DFT results

cubic NaAg3S2 [Fd-3m] by r²SCAN => principal component of the electric field gradient at the sulfur site 2.40 ×10²¹ V/m², EFG asymmetry parameter η at the S site 0.00, absolute value of the nuclear quadrupole coupling constant of sulfur 4.03 MHz, max. NQR freq. (S) 2.02 MHz
monoclinic Cu2CdGeTe2S2 [C2] by r²SCAN+SOC (remark: The undoped crystal's own electrons and holes change the coefficient by 10 μV/K or more up to 10¹⁸ per cm³ at 600 K and up to 10¹⁹ at 900 K, and the second set's often at heavier doping and lower temperature too. Those values, of which some even have their sign reversed, hang on the gap, and on giving electrons and holes the same relaxation time. r2SCAN usually makes a gap too narrow. HSE06 gives these bands a gap of 0.97 eV) => 300 K conductivity-to-relaxation-time ratio (undoped) 0.00083 ×10¹⁸ per Ω m s, 600 K conductivity-to-relaxation-time ratio (undoped) 0.084 ×10¹⁸ per Ω m s, 900 K conductivity-to-relaxation-time ratio (undoped) 0.53 ×10¹⁸ per Ω m s
hexagonal CuS [P63mc] by r²SCAN => intraband plasma frequency 5.05 eV, rms Fermi velocity ⟨v_F²⟩^(1/2) 4.71 ×10⁵ m/s, resistivity–mean free path product (ρλ) 9.23 ×10⁻¹⁶ Ω m², minimum plasma frequency 5.04 eV, ωp,max 5.06 eV, resistivity × MFP along the best axis 9.05 ×10⁻¹⁶ Ω m²; vs expt.: CuS (P63/mmc): plasma energy 4.02 eV (nanostructure, Drude fit)
monoclinic Ba2In3Bi2 [C2/m] by r²SCAN+rVV10 => stiffness coefficient c11 45.4 GPa, stiffness coefficient c12 25.2 GPa, stiffness coefficient c13 9.9 GPa, stiffness coefficient c22 46.2 GPa, stiffness coefficient c23 19.6 GPa, stiffness coefficient c33 77.0 GPa
monoclinic Cd2Sb2O7 [P21] by HSE => calculated Eg^dir 1.39 eV, calculated Eg (with SOC) 1.40 eV
Li5ReO6 [C2/m] by r²SCAN => stiffness coefficient c44 54.0 GPa, stiffness coefficient c55 58.9 GPa, stiffness coefficient c66 77.6 GPa, stiffness coefficient c15 27.1 GPa, stiffness coefficient c25 -14.2 GPa, stiffness coefficient c35 3.4 GPa
film of CsCl-type HoMg(110) on α-W(110) by r²SCAN+rVV10 => interface separation energy 3.24 J m-2, closest atomic contact across the interface 2.76 angstrom, contact potential difference Φ(film) − Φ(substrate) -1.32 eV
CdZnO2 [Cmc21] by r²SCAN => calculated Eg^dir 0.46 eV
NbF4 [I4/mmm], +1% biaxial strain in the (001) plane by HSE06+D3(BJ) => calculated band gap Eg 0.00 eV
TiAl on c-BN(001) by r²SCAN with HSE06 band edges (remark: this method failed its lab check) => Schottky barrier Φn 2.13 eV, Schottky barrier Φp 3.65 eV
monoclinic Mg2V2O7 [C2/c], holes in the valence band by r²SCAN+SOC (remark: The holes are so heavy that they may hop rather than move in bands, which the calculation assumes) => maximum PF/τ at 300 K 7.5 ×10¹⁰ W/(m K² s)
tetragonal ordered AlP0.5Sb0.5 [P-4m2], -1% (110) biaxial strain by MACE-MPA-0 (machine-learned potential) => strain energy 1.588 meV/atom, average in-plane stress (tensile positive) -1.036 GPa
tetragonal LaCu2Zn2 [I4/mmm] by r²SCAN => unscreened Drude plasma energy 5.74 eV, lowest unscreened intraband plasma energy over electric-field directions 5.22 eV, lowest bulk plasmon energy 12.03 eV, −Re(ε)/Im(ε) at a wavelength of 633 nm 1.1, opaque-surface solar absorptance α_sol 27 %, T_lum (film thickness 10 nm) 36 %
monoclinic MgPtAu4 [C2/c] by r²SCAN => Re(ε) at 633 nm -7.5, Im(ε) at 633 nm 13
orthorhombic Rh2SnBi [Pmc21] by r²SCAN => reflectivity at 450 nm 50 %, reflectivity at 550 nm 53 %, reflectivity at 633 nm 56 %, reflectivity at 650 nm 57 %
monoclinic NaSi [C2/c], electrons in the conduction band by HSE06+SOC => maximum PF/τ at 300 K 20 ×10¹⁰ W/(m K² s), maximum PF/τ at 600 K 56 ×10¹⁰ W/(m K² s), maximum PF/τ at 900 K 82 ×10¹⁰ W/(m K² s)